Calculated properties

Stillinger-Weber (force field) run on Cd2ZnSeTe2 (space group I-4m2, no. 119) finished: volume = 29.9 Å³ per atom
PBE run on CaPbTe2 (space group P4/mmm) finished: volume = 34.2 Å³ per atom
r2SCAN run on uranium cobalt boride (U2Co5B4) (space group Fmmm, no. 69) finished: volume = 11.0 Å³ per atom
LAK run on PbSi2C3 (space group P3m1, no. 156) finished: volume = 13.1 Å³ per atom
PET-OMat-S (machine-learned potential) run on cubic magnesium silicide finished: volume = 21.5 Å³ per atom [experiment: volume 21.22 Å³/atom (diffraction)]
r2SCAN run on LuZr2SbO4 (space group P4/mmm, no. 123) finished: volume = 14.7 Å³ per atom
optB86b-vdW run on yttrium indium sulfide (YInS2) (space group R-3m, no. 166) finished: volume = 25.2 Å³ per atom
r2SCAN run on YF3 (space group Cmcm) finished: volume = 11.6 Å³ per atom [experiment: YF3 (Pnma): volume 11.95 Å³/atom (diffraction)]
PET-OMAD-S (machine-learned potential) run on hafnium titanium nitride (Hf2TiN3) (space group P-3m1, no. 164) finished: volume = 10.7 Å³ per atom
HSE06+D3 run on ordered ZrSnSe2.5S0.5 (space group Pmn2_1, no. 31) finished: volume = 24.9 Å³ per atom
rev-vdW-DF2 run on ordered In0.5Ga0.5I (space group Pmma, no. 51) finished: volume = 34.7 Å³ per atom
SCAN run on rock-salt LaS (space group Fm-3m) finished: volume = 25.3 Å³ per atom [experiment: volume 25.08 Å³/atom (diffraction)]
r²SCAN+U run on rubidium sodium nickel fluoride (RbNaNiF6) (space group F-43m, no. 216) finished: volume = 14.5 Å³ per atom
r2SCAN run on yttrium platinum silicide (YPtSi) (space group P-6m2, no. 187) finished: volume = 19.1 Å³ per atom
r2SCAN run on calcium cyanamide (space group R-3m, no. 166) finished: volume = 14.6 Å³ per atom [experiment: volume 14.54 Å³/atom (diffraction)]
PBEsol run on La2S3 (space group P-3m1) finished: volume = 25.6 Å³ per atom [experiment: La2S3 (Pnma): volume 25.78 Å³/atom (diffraction)]
r²SCANh run on zinc germanium nitride (space group I-42d, no. 122) finished: volume = 11.2 Å³ per atom [experiment: ZnGeN2 (Pna21): volume 11.40 Å³/atom (diffraction)]
PET-OMAD-S (machine-learned potential) run on monoclinic gallium sesquisulfide finished: volume = 21.3 Å³ per atom [experiment: volume 21.34 Å³/atom (294 K, diffraction)]
r2SCAN run on NiRu2Al intermetallic (space group F-43m, no. 216) finished: volume = 12.9 Å³ per atom
rigid-ion Morse (force field) run on geikielite (magnesium metatitanate) (space group R-3, no. 148), pressure: 2.5 GPa finished: volume = 10.4 Å³ per atom [experiment: MgTiO3 (R-3) at ambient pressure: volume 10.25 Å³/atom (diffraction)]
r2SCAN run on magnesium ruthenium phosphide (MgRu2P2) (space group I4/mmm, no. 139) finished: volume = 14.8 Å³ per atom
r2SCAN run on Li2In3 intermetallic (space group I4_1/amd, no. 141) finished: volume = 22.9 Å³ per atom
r2SCAN run on lanthanum palladium iodide (La2Pd2I) (space group C2/m, no. 12) finished: volume = 29.6 Å³ per atom
r2SCAN run on lithium borocarbide (space group P6_3/mmc, no. 194) finished: volume = 7.6 Å³ per atom